When Hf3Co8Ga in No. 160 is calculated with r2SCAN, the Hf 5d partial density of states at the Fermi level per eV per Hf atom is 0.41, the Co 3d partial density of states at the Fermi level per eV per Co atom is 0.99, the Ga 4s partial density of states at the Fermi level per eV per Ga atom is 0.046 and the Ga 4p partial density of states at the Fermi level per eV per Ga atom is 0.30. When CsPrHgSe3 in No. 63 is calculated with r2SCAN+rVV10, the crystal density is 6.04 g/cm3 and the energy relative to competing phases is -14 meV/atom. In experiments on CsPrHgSe3 (Cmcm), the density is 6.153 g/cm³ (orthorhombic, 153 K, calculated from X-ray cell). We ran r2SCAN + spin-orbit coupling on conduction-band electrons in RbSbS2 in No. 2 and found that its Seebeck coefficient (1e+18 cm⁻³ doping, 600 K) is -692 μV K⁻¹, its Seebeck coefficient (1e+19 cm⁻³ doping, 600 K) is -494 μV K⁻¹, its Seebeck coefficient (1e+20 cm⁻³ doping, 600 K) is -297 μV K⁻¹ and its Seebeck coefficient (1e+21 cm⁻³ doping, 600 K) is -111 μV K⁻¹. We ran r2SCAN with independent particles and HSE06's gap, at 589 nm on Ti2PoO6 in No. 60 (gap: HSE06, wavelength: 589, thickness: 500) and found that its refractive index n at 589 nm (below the direct band gap) is 2.61 and its birefringence Δn at 589 nm for a photon energy below the direct gap is 0.156. When Sr3InAlO6 in No. 167 is calculated with r2SCAN, the ΔE(VB1–VB2) is 0.00 eV. We ran optPBE-vdW on SrMgAu2Si2 in No. 164 and found that its ΔEf is -0.48 eV atom⁻¹. We ran r2SCAN+rVV10 on monolayer phosphorene contacted by TaN(100) (remark: the sheet didn't stay whole) and found that its interfacial spacing is 2.502 angstrom, its contact work function is 3.113 eV and its change in vacuum level upon adsorption of the 2D material is 1.220 eV. When Sc2CoPd in P4/mmm is calculated with r2SCAN, the ρλ product along the least favorable axis is 14.9 ×10⁻¹⁶ Ω m². We ran r2SCAN on K3Ag3AsP in No. 160 and found that its hole effective mass (harmonic mean over directions) is 0.597 m_0, its highest Γ-point phonon frequency of the simulation cell is 309.0 cm-1 and its ΔE_mix vs. R-3m K3Ag3P2 and R-3m K3Ag3As2 is 0.891 meV/atom. We ran r2SCAN with HSE06 band edges on Mg on Y's site in Y2(CN2)3 in C2/m (remark: further charges may be stable) and found that its free-to-bound emission linewidth at 300 K (electron capture in charge state 0) is 0.50 eV. When conduction-band electrons in KY(BH4)4 in No. 63 is calculated with r2SCAN + spin-orbit coupling, the peak thermoelectric power factor per relaxation time at 300 K is 9.5 ×10¹⁰ W/(m K² s), the peak thermoelectric power factor per relaxation time at 600 K is 17 ×10¹⁰ W/(m K² s) and the peak thermoelectric power factor per relaxation time at 900 K is 19 ×10¹⁰ W/(m K² s). When NaZn4As3 in No. 166 (uniaxially strained by -0.8% along [11-20]) is calculated with r2SCAN, the mean atomic volume is 20.1 Å³/atom. In the lab, unstrained NaZn4As3 (R-3m) shows a volume of 20.61 Å³/atom (200 K, diffraction). We ran r2SCAN on Hf3AlN in Cmcm (at 600 K) and found that its median MFP of heat-carrying phonons is 33 nm, its median speed of heat-carrying phonons is 2.0 km s⁻¹ and its median phonon lifetime (heat-carrying modes) is 19 ps. When KTmS2 in No. 166 is calculated with HSE06, the high-frequency dielectric constant is 4.31, the refractive index is 2.08, the birefringence Δn is 0.220, the below-gap reflectance is 0.122 and the electronic polarizability is 12.5 Å³ per formula unit. When RbAuO2 in No. 63 (absolute temperature 300 K) is calculated with r2SCAN, the cubic anharmonicity of the forces at classical thermal amplitudes as a percentage of the harmonic term is 15, the percent of heat-carrying phonon scattering due to four-phonon processes is 14 and the tunnelling contribution as a percentage of thermal conductivity is 4. We ran HSE06 + spin-orbit coupling on valence-band holes in SrGeSe2 in No. 26 and found that its peak thermoelectric power factor per relaxation time at 300 K is 9.8 ×10¹⁰ W/(m K² s), its peak thermoelectric power factor per relaxation time at 600 K is 33 ×10¹⁰ W/(m K² s) and its peak thermoelectric power factor per relaxation time at 900 K is 55 ×10¹⁰ W/(m K² s). We ran r2SCAN+U on Ba3MgNp2O9 in C2 and found that its mean Bader atomic volume of barium is 23.3 Å^3, its mean Bader atomic volume of magnesium is 4.8 Å^3, its mean Bader atomic volume of neptunium is 14.4 Å^3 and its mean Bader atomic volume of oxygen is 14.3 Å^3. When Bi2GeO5 in No. 62 is calculated with r2SCAN, the CBM effective mass is 0.69 m_0. When praseodymium-site magnesium in NaPrTe2 in No. 227 (at the defect's most favorable μ limit) is calculated with r2SCAN+rVV10 with HSE06 band edges (remark: further charges may be stable), the charge-state +1 formation energy (EF at the VB maximum) is 1.03 eV, the charge-state 0 formation energy (EF at the VB maximum) is 1.03 eV and the charge-state -1 formation energy (EF at the VB maximum) is 1.25 eV. When the (10-1) facet of La2SiO5 in No. 14 (O termination above 2 O and La) is calculated with r2SCAN, the surface energy per unit area is 0.70 J/m2. We ran r2SCAN on InGa4AsPSb3 in P1 (on the lattice of InAl4AsPSb3) and found that its average distance from each atom to its closest neighbor is 2.537 angstrom and its ⟨dNN⟩ (Ga site, 4-fold coordination) is 2.563 angstrom. We ran r2SCAN+rVV10 on SnBiP in No. 12 and found that its optical reflectivity R at 450 nm is 65 %, its optical reflectivity R at 550 nm is 67 %, its optical reflectivity R at 633 nm is 70 % and its optical reflectivity R at 650 nm is 71 %. When Cd3TeS2 in No. 5 is calculated with PET-OMat-S (machine-learned potential), the mean atomic volume is 25.9 Å³/atom. We ran HSE06 on MgFe2PdO6 in No. 146 and found that its calculated minimum direct band gap is 2.49 eV.